DFT results

r²SCAN gives Cs2B12Cl12 (space group R-3) a cell volume per atom of 23.5 Å³/atom.
PET-OMat (a learned potential that was trained on PBE), at its own relaxed structure and not DFT's predicts that tetragonal Heusler Rh2FeSn has a cell volume per atom of 15.2 Å³/atom.
SOGGA11 gives Ge5SSe2Te2 (space group R-3m, no. 166) (P = 2 GPa) a cell volume per atom of 21.3 Å³/atom.
r²SCAN+rVV10 gives Cs4KBr5 (space group I4/mmm, no. 139) a cell volume per atom of 45.0 Å³/atom.
r²SCAN+rVV10 predicts that Pd3InAs3 (space group Pmn21, no. 31) has a cell volume per atom of 18.0 Å³/atom.
r²SCAN predicts that Sc2IrCoGa4 (space group Amm2, no. 38) (biaxial ε∥ = +1%, (001) plane) has a cell volume per atom of 16.3 Å³/atom.
r²SCAN gives Nb2AuAl3 (space group P63/mmc, no. 194) a cell volume per atom of 16.0 Å³/atom.
AM05 predicts that B2 TiAu (space group Pm-3m) (remark: doubtful) has a cell volume per atom of 16.6 Å³/atom. Measurements on it find a volume of 17.23 Å³/atom (diffraction).
SevenNet-l3i5 (machine-learned potential) predicts that ZrTi2V6 (space group C2/m, no. 12) (P = 15 GPa) has a cell volume per atom of 13.9 Å³/atom.
PBEsol gives A15 Zr3Au a cell volume per atom of 20.2 Å³/atom. In experiments on it, the volume is 20.64 Å³/atom (diffraction).
r²SCAN+U predicts that Ca2MnSbO6 (space group P21/m, no. 11) has a cell volume per atom of 11.8 Å³/atom.
HSE06 predicts that Hf3Ti3CoSeS (space group P-6, no. 174) (biaxial ε∥ = +1.6%, (0001) plane) has a cell volume per atom of 16.6 Å³/atom.
MACE-MPA-0 (machine-learned potential) predicts that CsHfCl3 (space group P63/mmc, no. 194) has a cell volume per atom of 28.7 Å³/atom.
LDA predicts that Ni3Ag2In (space group C2, no. 5) (P = 5 GPa) has a cell volume per atom of 13.3 Å³/atom.
r²SCAN+rVV10 gives Cs3BaCa2Cl9 (space group P-3m1, no. 164) a cell volume per atom of 34.2 Å³/atom.
r²SCAN gives HfMn2Pd8 (space group C2/m, no. 12) a cell volume per atom of 15.3 Å³/atom.
GAM predicts that Hg5ZnS4Te2 (space group P3m1, no. 156) has a cell volume per atom of 30.5 Å³/atom.
PBEsol gives ZrNbBi (space group I4/mmm, no. 139) a cell volume per atom of 21.8 Å³/atom.
r²SCAN+rVV10 gives TlGaF6 (space group R-3, no. 148) a cell volume per atom of 12.8 Å³/atom.
PBEsol gives Ti2O (space group P42/mnm) a cell volume per atom of 12.0 Å³/atom.
PET-MAD-S 1.6 (machine-learned potential) predicts that RuGa2 (space group Fddd, no. 70) has a cell volume per atom of 13.9 Å³/atom.
r²SCAN gives a random alloy of Ag0.233Cu0.767AlO2 (space group R-3m, no. 166) a cell volume per atom of 10.2 Å³/atom.
PET-OMat-S+D3(BJ) (machine-learned potential) gives B-Ta2O5 (space group C2/c) a cell volume per atom of 12.1 Å³/atom. When Ta2O5 (Pmmm) is measured, the volume is 12.73 Å³/atom (diffraction).
r²SCAN predicts that Ba3Bi4 (space group I4/mmm, no. 139) (NSP calculation) has a cell volume per atom of 40.0 Å³/atom.